r2SCAN predicts that rhombohedral Sc$_{3}$MgCu$_{4}$ (space group No. 166) has a real permittivity ε′ at 633 nm of -4.5 and a dielectric loss factor ε″ at 633 nm wavelength of 6.9.
r²SCAN with HSE06 band edges predicts that S on O's site in strontianite (SrCO3) (space group Pnma) (site 4c at 0.1 0.25 0.59, in the growth that favours it most) (remark: further charges may be stable) has a formation energy at the VBM for charge state 0 of 1.11 eV.
r2SCAN gives tetragonal SrAu$_{5}$In (space group No. 119) a bare conduction-electron plasma energy E$_{p}$ of 4.62 eV, a minimum unscreened ħω_p over polarizations of 4.38 eV, a plasmonic figure of merit −ε′/ε″ at 633 nm of 0.46, a solar absorptance of an opaque sample of 33 %, a visible light transmission (VLT) through a 10 nm film of 26 % and a hyperbolic window width of 0.00 eV.
HSE06 gives tetragonal CaNiN (space group No. 131) a mean atomic volume of 14.7 Å³ per atom. In the lab, it shows a volume of 14.98 Å³/atom (diffraction).
r2SCAN predicts that rhombohedral Ba$_{4}$GdMn$_{3}$O$_{12}$ (space group No. 166) has a T$_{Curie}$ of 52 K and a total magnon bandwidth W$_{mag}$ of 28 meV.
r²SCAN shifted to the HSE06 gap predicts that orthorhombic ordered Cd$_{0.5}$Zn$_{0.5}$S (space group No. 26) has a n(0) of 2.28, a high-frequency dielectric constant of 5.22, a refractive index at a wavelength of 589 nm of 2.41, a birefringence Δn at long wavelengths of 0.027, a refractive-index anisotropy at 589 nm of 0.028 and a photon energy hν at the 1 per micron onset of direct absorption of 2.70 eV.
PBEsol gives rhombohedral Ti$_{3}$Ru$_{4}$Al (space group No. 166) a calculated band gap E$_{g}$ of 0.00 eV.
r²SCAN+U predicts that the (110) surface of Ba2Sr6MnTi7O24 (space group Cmm2) has a specific surface energy of 1.18 J m⁻².
r²SCAN with HSE06 band edges predicts that $\mathrm{N_{O}}$ in monoclinic Y$_{2}$O$_{3}$ (space group No. 12) (Wyckoff position 2a (0, 0, 0)) (remark: further charges may be stable) has a trap level E$_{t}$ − E$_{v}$ (3+/0) of 1.33 eV, a trap depth E$_{c}$ − E$_{t}$ (3+/0) of 4.27 eV, a trap level E$_{t}$ − E$_{v}$ (0/-) of 2.06 eV and a trap depth E$_{c}$ − E$_{t}$ (0/-) of 3.54 eV.
r2SCAN predicts that monoclinic CaWO$_{4}$ (space group No. 13) has a bulk modulus B of 84 GPa. Experiment gives CaWO4 (I41/a) a bulk modulus of 78 GPa.
r²SCAN+rVV10 gives Rb2LuScS4 (space group P-3m1) (at 600 K) a cubic anharmonic force as a percentage of the harmonic force at classical thermal displacements of 27, a four-phonon percentage of the total scattering rate of heat-carrying phonons of 14 and a tunnelling contribution as a percentage of thermal conductivity of 7.
PET-MAD-S 1.6 (machine-learned potential) predicts that K4SeTe (space group P4/mmm) has an elastic constant C$_{44}$ of 6.92 GPa, a Poisson's ratio (Hill) of 0.288, a speed of sound (longitudinal, polycrystalline) of 3.252 km/s, a polycrystalline shear wave velocity of 1.774 km/s and a Debye temperature from elastic constants of 170.6 K.
r²SCAN+rVV10 gives BaCuNpSe3 (space group P21/m) an electric field gradient V$_{zz}$ at Ba of 2.54 ×10²¹ V/m², a (V$_{xx}$ − V$_{yy}$)/V$_{zz}$ at the Ba site of 0.62, a Ba quadrupolar coupling constant C$_{Q}$ (absolute value) of 14.5 MHz, a highest ν$_{NQR}$(Ba) of 7.69 MHz, an electric field gradient V$_{zz}$ at Cu of -1.38 ×10²¹ V/m² and a (V$_{xx}$ − V$_{yy}$)/V$_{zz}$ at the Cu site of 0.45.
HSE06 predicts that trigonal KCrTeO$_{6}$ (space group No. 149) has a calculated band gap E$_{g}$ of 2.55 eV.
r²SCAN+rVV10 predicts that triclinic FrTaSiS$_{5}$ (space group No. 2) has an E$_{f}$ of -1.15 eV per atom.
HSE06 with spin–orbit coupling predicts that the interface of GaAs with In$_{0.1875}$Al$_{0.375}$Ga$_{0.4375}$As on a (001) In$_{0.125}$Al$_{0.875}$As substrate has a conduction band offset ΔE$_{c}$ (positive if lower in GaAs) of 0.183 eV, a valence band offset ΔE$_{v}$ (positive if lower in In$_{0.1875}$Al$_{0.375}$Ga$_{0.4375}$As) of 0.234 eV, a calculated energy gap of GaAs of 1.14 eV and a calculated energy gap of In$_{0.1875}$Al$_{0.375}$Ga$_{0.4375}$As of 1.56 eV.
r2SCAN gives Zn$_{2}$SiO$_{4}$ phase IV a root-mean-square displacement of Zn along one axis at 298 K of 0.088 Å, a root-mean-square displacement of Si along one axis at 298 K of 0.070 Å and a root-mean-square displacement of O along one axis at 298 K of 0.088 Å.
r²SCAN+rVV10 gives monoclinic SbS$_{2}$ (space group No. 12) an electron affinity E$_{EA}$ of the free-standing monolayer of 3.86 eV, a single-layer thickness (outermost atoms, center to center) of 2.91 Å, an interlayer distance in the bulk crystal of 4.80 Å and a min. interlayer contact length of 3.37 Å.
r2SCAN predicts that monoclinic YIn$_{7}$N$_{8}$ (space group No. 8) has a shear modulus μ of 50 GPa and a Young's modulus of elasticity of 134 GPa.
r2SCAN gives rhombohedral perovskite KNbO$_{3}$ (under uniaxial strain of +4.5% in the [11-20] direction) a mean atomic volume of 13.4 Å³ per atom. Experimentally, unstrained KNbO3 (P4mm) has a volume of 12.98 Å³/atom (diffraction).
r2SCAN gives orthorhombic K$_{3}$OsNb$_{2}$O$_{9}$ (space group No. 63) a mean atomic volume of 12.4 Å³ per atom.
r²SCAN+rVV10 with HSE06 band edges predicts that tetragonal AlGaAs$_{2}$(100) [zincblende (110)] on a cubic Li$_{2}$S(110) substrate has a valence band offset ΔE$_{v}$ (positive if lower in Li$_{2}$S) of 2.32 eV and a conduction band offset ΔE$_{c}$ (positive if lower in Li$_{2}$S) of -0.254 eV.
r2SCAN gives NaScSeS (space group R3m) a calculated band gap E$_{g}$ of 1.74 eV.
r²SCAN+rVV10 gives trigonal ordered Mg$_{0.5}$Hg$_{0.5}$Se (space group No. 156) a conduction-band effective mass of 0.09 m_e.
r2SCAN predicts that tetragonal Sc$_{2}$GeN$_{2}$ (space group No. 129) (ISPIN = 1) has a mean atomic volume of 14.4 Å³ per atom.
LDA predicts that monoclinic Ba$_{2}$SrAu$_{3}$O$_{6}$ (space group No. 12) has a mean atomic volume of 20.7 Å³ per atom.
r2SCAN predicts that CaY2O4 (space group Pnma) (at 300 K) has a phonon frequency at which cumulative κ$_{lat}$ reaches 50% of the total of 82 1/cm and a phonon frequency at which cumulative κ$_{lat}$ reaches 90% of the total of 241 1/cm.
r2SCAN predicts that monoclinic Li$_{2}$PmYS$_{4}$ (space group No. 10) has a conduction-band density-of-states effective mass of 0.82 m_e, an effective density of states for electrons at T = 300 K of 1.9e+19 cm⁻³, a splitting between the lowest and second-lowest conduction bands of 0.05 eV, a hole mass of 0.98 m_e, a valence band DOS mass of 2.5 m_e and a hole effective density of states (Nv) at 300 K of 9.8e+19 cm⁻³.
r²SCAN+U predicts that La3U2O10 (space group P1) has a minimum uranium–oxygen bond distance d$_{min}$ of 2.07 Å and a minimum lanthanum–oxygen bond distance d$_{min}$ of 2.35 Å.
r²SCAN+D3(BJ)-ATM+SOC gives cubic Y$_{2}$ZnAl (space group No. 225) a calculated band gap E$_{g}$ of 0.00 eV.
PBEsol gives the (110) face of orthorhombic CdZnSSe (space group No. 31) (t$_{film}$ = 14.0 Å) a specific surface energy of 0.37 J m⁻².
HSE06 gives a sheet of Ge2SeTe (space group P21/m) (2 layers) a surface ionisation energy of 4.37 eV.